PET-MAD-S 1.6 (machine-learned potential) predicts that Mg2GeSe4 (Fd-3m) (at 3 GPa) has a cell volume per atom of 22.0 Å^3/atom. r²SCAN gives monoclinic EuOsGeSi (No. 11) a cell volume per atom of 19.2 Å^3/atom. LDA gives stannite Cu2ZnGeSe4 (I-42m) (-1.2% uniaxial strain along [100]) a cell volume per atom of 20.9 Å^3/atom. In experiments on unstrained Cu2ZnGeSe4 (I-42m), the volume is 21.73 Å³/atom (diffraction). PBEsol gives Sr2ZrHfO6 (Fm-3m) a cell volume per atom of 14.0 Å^3/atom.